According to DFT-PBEsol, the point defect S(N) (next to 3 Zr) in rhombohedral Zr₃Si₃N₈ in #146 (12.5% S) has a lattice parameter a of 9.287 angstrom, a cell parameter along the c axis of 6.717 angstrom, an average distance from the dopant site to its 3 nearest neighbors of 2.388 angstrom and a change in average atomic volume of 2.462 %.
At the DFT-PBEsol level, trigonal Al₂BP₃ in #156 shows a lattice parameter a of 3.635 angstrom, a cell parameter along the c axis of 9.134 angstrom, a density of 2.506 g cm⁻³, a mean nearest-neighbour (NN) spacing of 2.167 angstrom, a distance from boron to the closest atom in its first coordination shell of 1.966 angstrom and a longest B–neighbour distance in the first coordination sphere of 2.182 angstrom.
At the DFT-PBEsol level, NiAs-type CuSn (+2.4% biaxial strain in the (0001) plane) shows a lattice parameter a of 4.221 angstrom, a cell parameter along the c axis of 4.913 angstrom, a density of 7.984 g cm⁻³, a mean nearest-neighbour (NN) spacing of 2.593 angstrom, a distance from tin to the closest atom in its first coordination shell of 2.729 angstrom and a longest Sn–neighbour distance in the first coordination sphere of 2.729 angstrom. When unstrained CuSn (NiAs type, P63/mmc) is measured, a = 4.19, c = 5.08 Å.
According to DFT-PBEsol, Heusler AlPd₂Zr has a lattice parameter a of 6.385 angstrom, a density of 8.448 g cm⁻³ and a mean nearest-neighbour (NN) spacing of 2.765 angstrom. Measurements on it find a = 6.406 Å (L2_1 Heusler, polycrystal, powder XRD).
At the DFT-PBEsol level, marcasite-type FeSe2 in Pnnm shows a lattice parameter a of 4.726 angstrom, a lattice constant b of 5.694 angstrom, a cell parameter along the c axis of 3.549 angstrom, a density of 7.435 g cm⁻³ and a mean nearest-neighbour (NN) spacing of 2.330 angstrom. When FeSe2 (Pnnm) is measured, a = 4.789, b = 5.777, c = 3.579 Å (148 K, diffraction, on the paper's own axes) and the density is 7.134 g/cm³ (ferroselite, 298 K, X-ray cell volume).
According to DFT-PBE, monoclinic CoIrGeSi in #4 has a lattice parameter a of 4.707 angstrom, a lattice constant b of 4.659 angstrom, a cell parameter along the c axis of 4.766 angstrom, a density of 11.18 g cm⁻³, a mean nearest-neighbour (NN) spacing of 2.401 angstrom and a cell angle beta (conventional cell) of 90.90 degrees.
At the PBE+D3(BJ) level, the point defect Bi(Mo) (next to 6 Se) in hexagonal MoSSe in #187 (1 in 8) shows a lattice parameter a of 3.260 angstrom, a cell parameter along the c axis of 12.55 angstrom, an average distance from the dopant site to its 6 nearest neighbors of 2.788 angstrom and a change in average atomic volume of 4.390 %.
According to DFT-PBEsol, tetragonal ordered In₀.₅Ga₀.₅N in #115 has a lattice parameter a of 3.335 angstrom, a cell parameter along the c axis of 4.777 angstrom, a density of 6.644 g cm⁻³ and a mean nearest-neighbour (NN) spacing of 2.014 angstrom.
At the DFT-PBEsol level, cubic strontium chloride shows a lattice parameter a of 6.914 angstrom, a density of 3.185 g cm⁻³, a mean nearest-neighbour (NN) spacing of 2.994 angstrom, a distance from chlorine to the closest atom in its first coordination shell of 2.994 angstrom and a longest Cl–neighbour distance in the first coordination sphere of 2.994 angstrom. When it is measured, a = 6.98 Å (C1 (fluorite or antifluorite type)) and the density is 3.052 g/cm³ (fluorite, 300 K, X-ray density).
According to DFT-r2SCAN, the point defect Ge(Al) in rhombohedral ordered Ga₀.₅Al₀.₅P₀.₅As₀.₅ in #160 (1 in 7) has a lattice parameter a of 3.934 angstrom, a cell parameter along the c axis of 19.39 angstrom, an average distance from the dopant site to its 4 nearest neighbors of 2.435 angstrom and a change in average atomic volume of 0.422 %.
At the DFT-PBEsol level, anti-CdI2-type tantalum hemicarbide shows a lattice parameter a of 3.094 angstrom, a cell parameter along the c axis of 4.919 angstrom, a density of 15.22 g cm⁻³ and a mean nearest-neighbour (NN) spacing of 2.178 angstrom. Experimentally, it has a = 3.106, c = 4.946 Å (293 K, diffraction) and a density of 14.8 g/cm³ (Mo2C type, pycnometer).
At the DFT-r2SCAN level, Pd2AuInSn in P3m1 shows a lattice parameter a of 4.454 angstrom, a cell parameter along the c axis of 5.621 angstrom, a density of 11.06 g cm⁻³ and a mean nearest-neighbour (NN) spacing of 2.695 angstrom.
According to DFT-r2SCAN, trigonal Mo₂TiSiC₄ in #156 has a lattice parameter a of 3.197 angstrom and a cell parameter along the c axis of 22.14 angstrom.
At the DFT-PBEsol level, tetragonal WZrN in #129 shows a lattice parameter a of 2.997 angstrom, a cell parameter along the c axis of 9.466 angstrom, a density of 11.29 g cm⁻³ and a mean nearest-neighbour (NN) spacing of 2.189 angstrom.
At the DFT-PBEsol level, tetragonal ordered Ga₀.₅Al₀.₅N in #123 (-1% uniaxial strain along [001]) shows a lattice parameter a of 2.936 angstrom, a cell parameter along the c axis of 4.101 angstrom, a density of 5.856 g cm⁻³, a mean nearest-neighbour (NN) spacing of 2.051 angstrom, a distance from aluminum to the closest atom in its first coordination shell of 2.051 angstrom and a longest Al–neighbour distance in the first coordination sphere of 2.076 angstrom.
According to DFT-PBEsol, tetragonal Al₂CuNi in #123 has a lattice parameter a of 2.885 angstrom, a cell parameter along the c axis of 5.887 angstrom, a density of 5.973 g cm⁻³ and a mean nearest-neighbour (NN) spacing of 2.497 angstrom.
At the DFT-PBEsol level, BeTe in F-43m (+1% uniaxial strain along [111]) shows a lattice parameter a of 5.620 angstrom, a density of 5.113 g cm⁻³, a mean nearest-neighbour (NN) spacing of 2.430 angstrom, a distance from tellurium to the closest atom in its first coordination shell of 2.430 angstrom, a longest Te–neighbour distance in the first coordination sphere of 2.443 angstrom and a strain averaged over the two transverse directions of -0.169 %. Experiment gives unstrained BeTe (sphalerite, F-43m) a = 5.626 Å (298 K). Experiment gives unstrained BeTe (zincblende, F-43m) a density of 5.09 g/cm³ (calculated density).
According to DFT-PBEsol, trigonal GaBP₂ in #156 (at 3 GPa) has a lattice parameter a of 3.455 angstrom, a cell parameter along the c axis of 5.867 angstrom, a density of 3.900 g cm⁻³, a mean nearest-neighbour (NN) spacing of 2.059 angstrom, a distance from gallium to the closest atom in its first coordination shell of 2.231 angstrom and a longest Ga–neighbour distance in the first coordination sphere of 2.311 angstrom.
At the DFT-r2SCAN level, Ca2LaCP in P4mm (+0.75% biaxial strain in the (001) plane) shows a lattice parameter a of 4.650 angstrom, a cell parameter along the c axis of 5.965 angstrom, a density of 3.374 g cm⁻³, a mean nearest-neighbour (NN) spacing of 2.491 angstrom, a distance from lanthanum to the closest atom in its first coordination shell of 2.249 angstrom and a longest La–neighbour distance in the first coordination sphere of 2.249 angstrom.
At the DFT-PBEsol level, trigonal Mo₂Nb in #164 shows a lattice parameter a of 4.468 angstrom, a cell parameter along the c axis of 2.769 angstrom, a density of 9.881 g cm⁻³ and a mean nearest-neighbour (NN) spacing of 2.735 angstrom.
According to DFT (LDA), monoclinic Ni₄B₃ in #15 (-2% biaxial strain in the (001) plane) has a lattice parameter a of 6.136 angstrom, a lattice constant b of 4.693 angstrom, a cell parameter along the c axis of 7.849 angstrom, a density of 8.013 g cm⁻³, a mean nearest-neighbour (NN) spacing of 1.948 angstrom and a distance from nickel to the closest atom in its first coordination shell of 2.019 angstrom. In the lab, Ni4B3 (C2/c) shows a = 6.428, b = 4.88, c = 7.819 Å (crystal structure refinement, on the paper's own axes). In the lab, unstrained Ni4B3 (monoclinic, C2/c) shows a density of 7.43 g/cm³ (theoretical density).
At the DFT-PBEsol level, rhombohedral HfSiC₂ in #160 shows a lattice parameter a of 3.287 angstrom, a cell parameter along the c axis of 16.72 angstrom, a density of 7.345 g cm⁻³, a mean nearest-neighbour (NN) spacing of 1.967 angstrom and a shortest interatomic distance of 1.893 angstrom.
According to r2SCAN+D3(BJ), monoclinic ordered MoS₀.₂₅Se₁.₇₅ in #6 has a lattice parameter a of 5.690 angstrom, a lattice constant b of 3.286 angstrom and a cell parameter along the c axis of 12.95 angstrom.
At the rev-vdW-DF2 level, trigonal GeBi₂Sb₂Te₇ in #156 shows a lattice parameter a of 4.346 angstrom, a cell parameter along the c axis of 23.82 angstrom, a density of 6.935 g cm⁻³ and a mean nearest-neighbour (NN) spacing of 3.055 angstrom.